[DFT (PBEsol)] trigonal ordered AlP0.5As0.5 [P3m1, No. 156]: calculated minimum direct band gap = 1.851 eV
[PBE0] TlYTe2 [R-3m]: calculated minimum direct band gap = 2.421 eV
[DFT (LDA)] Sc2GaN3 [I4/mmm], on the lattice of Sc2AlN3: calculated minimum direct band gap = 0.250 eV
[hybrid DFT (HSE06)] trigonal ordered W0.5Mo0.5S1.5Se0.5 [P3m1, No. 156]: calculated minimum direct band gap = 2.161 eV
[HSE06@PBE] cubic Mg3NF3 [Pm-3m, No. 221], +2.4% biaxial strain parallel to (111): calculated minimum direct band gap = 4.845 eV
[optB88-vdW] cubic LiCdP [F-43m, No. 216], lattice parameters set to LiZnP values: calculated minimum direct band gap = 1.184 eV; vs observed: unstrained LiCdP (half-Heusler, F-43m): band gap = 1.3 eV
[HSE06@PBE] tetragonal ordered In0.5Ga0.5N [P-4m2, No. 115], -1% biaxial strain parallel to (110): calculated minimum direct band gap = 1.341 eV; vs observed: In0.5Ga0.5N (alloy, wurtzite, P63mc): band gap = 1.75 eV (film, 295 K, optical absorption)
[DFT (PBEsol)] trigonal InAl2PAs2 [P3m1, No. 156], under uniaxial strain of -2.25% in the [1-100] direction, other dimensions fixed: calculated minimum direct band gap = 0.882 eV
[DFT (PBEsol)] trigonal GaAl2P3 [P3m1, No. 156]: calculated minimum direct band gap = 2.022 eV
[HSE06@PBE] NaGaSi2O6 [C2/c], +0.75% uniaxial strain along [100]: calculated minimum direct band gap = 5.970 eV
[GW (G₀W₀@PBEsol)] MgO [Fm-3m], at 3 GPa: calculated minimum direct band gap = 7.405 eV; vs observed: MgO (magnesia, Fm-3m) at ambient pressure: band gap = 7.8 eV
[PBE0] rhombohedral TiSiC2 [R3m, No. 160], (0001)-plane biaxial strain: +2%, cell clamped out of plane: calculated minimum direct band gap = 2.959 eV
[DFT (LDA)] BaSrOS [R3m]: calculated minimum direct band gap = 2.352 eV
[HSE06@PBE] rhombohedral lanthanum aluminum oxide [R-3c, No. 167], at a pressure of 12 GPa: calculated minimum direct band gap = 5.552 eV; vs observed: LaAlO3 (R-3c) at ambient pressure: band gap = 5.6 eV (single crystal, optical measurement)
[mBJ] zircon-type ScPO4 [I41/amd]: calculated minimum direct band gap = 6.005 eV
[PBE0@PBE] Cd2STe [R3m], (11-20) surface, 8.9 Å film: calculated minimum direct band gap = 2.754 eV